## CuAu3 (space group Pm-3m)
DFT-LDA results
average band velocity magnitude at EF: 8.188 10⁵ m/s
G_Hill: 39.04 GPa
E_VRH: 109.7 GPa
elastic modulus C11: 224.2 GPa
elastic modulus C12: 176.3 GPa
elastic modulus C44: 54.21 GPa

## orthorhombic BeLiF3 (space group Pnma)
r2SCAN meta-GGA results
mass per unit volume: 3.20 g/cm3
ΔE vs. competing phases: 194 meV per atom
cohesive energy (E_coh): 4.79 eV per atom

## tetragonal RuLi4O5 (space group I4/m)
r2SCAN meta-GGA results
atomic volume: 8.4 A^3/atom

## rhombohedral Zn14Ni3Lu2 (space group R-3m)
a learned potential, quasi-harmonic to first order, on a structure that the potential relaxed and DFT didn't results
mean linear thermal expansivity at room temperature calculated with a machine-learned force field (MLFF): 16.9 10⁻⁶/K
MLIP-predicted mean CLTE, 300 K to 1000 K: 17.5 10⁻⁶/K
thermodynamic Grüneisen parameter at room temperature computed with a machine-learned interatomic potential: 1.91
thermal pressure coefficient at room temperature from a machine-learning potential: 5.09 MPa/K
MLIP-predicted coefficient of thermal expansion αa at room temperature: 16.9 10⁻⁶/K
αb (300 K, MLIP): 16.9 10⁻⁶/K

## cubic ZnLi2Si (space group F-43m)
r2SCAN meta-GGA results
formation energy from the elements: -0.29 eV per atom

## rhombohedral AlBP2 (space group R3m), -1.5% (11-20) biaxial strain
GGA-PBEsol results
strain along the (11-20) plane normal: 0.834 %

## 4H-SiC:Al ([Al] = 10^19.3 cm⁻³, growth temperature 1200 °C, anion share 1)
r2SCAN results
log₁₀ of the free-hole density nh in cm⁻³: 18.54
log₁₀(compensating charge density/cm⁻³): 12.77
solute supersaturation Δμ: -0.0295 eV

## trigonal GeSi3 (space group P3m1)
r2SCAN meta-GGA results
atomic volume: 20.7 A^3/atom

## cubic Rh2ZnO4 (space group Fd-3m)
DFT-LDA results
computed minimum direct band gap: 0.806 eV
expt.: band gap = 2.1 eV (normal spinel, approximate value, ligand-field gap)

## rhombohedral ZrKS2 (space group R-3m)
r2SCAN+rVV10, from the optical spectrum results
Drude plasma energy ħω_p: 3.71 eV

## orthorhombic Nb2ScAs (space group Cmcm)
r2SCAN meta-GGA results
magnetic moment per atom: 0.00 μB per atom

## IrO2Cl (space group Cmcm)
r2SCAN meta-GGA results
formation energy from the elements: -0.59 eV per atom

## V2CCl2 (space group P-3m1)
r2SCAN+rVV10 results
mass per unit volume: 4.22 g/cm3
ΔE vs. competing phases: 156 meV per atom
cohesive energy (E_coh): 5.20 eV per atom
DOS at EF: 0.31 per eV per atom

## Na2BrCl5 (space group C2/m)
DD-r2SCANH with spin-orbit coupling results
computed bandgap energy: 4.07 eV

## orthorhombic Nb2ZrHfN4 (space group Cmmm)
PET-OMat-S (machine-learned potential) results
G_Hill: 110.0 GPa
E_VRH: 289.7 GPa
isotropic Poisson ratio (VRH): 0.317
vL (polycrystal): 6.654 km/s
polycrystalline shear wave velocity: 3.446 km/s
Debye temperature from elastic constants: 509.3 K

## ZrPtGe (space group F-43m), -2% uniaxial strain along [110]
SevenNet-l3i5 (machine-learned potential) results
lowest Γ-point phonon frequency excluding acoustic modes (imaginary reported as negative): 168.1 cm^-1

## orthorhombic BiLi3O4 (space group Pmn2_1)
GGA-PBE results
average electron effective mass: 0.52 m_0

## P2BrCl7 (space group P21)
r2SCAN+rVV10 results
formation energy from the elements: -0.74 eV per atom

## AlAs, uniaxially strained by +1% along [111]
PET-OMat-S (machine-learned potential) results
E_strain: 0.920 meV per atom
applied uniaxial stress (σ > 0 for tension): 1.238 GPa

## tetragonal LuOBr (space group P4/nmm)
HSE06 hybrid DFT results
computed bandgap energy: 5.48 eV

## Ti2Pd3 (space group Cmcm)
GGA-PBE results
atomic volume: 15.7 A^3/atom
expt.: volume = 15.33 Å³/atom (diffraction)

## tetragonal Ta2CaLi2O7 (space group I4/mmm)
r2SCAN meta-GGA results
average electron effective mass: 0.46 m_0

## rhombohedral LaKS2 (space group R-3m), +4.5% (0001) biaxial strain
PBEsol+D3(BJ) results
E_strain: 28.78 meV per atom
half-trace of the in-plane stress tensor (compression negative): 3.786 GPa

## KLuTe2 (space group R-3m)
HSE06 hybrid DFT results
computed bandgap energy: 2.08 eV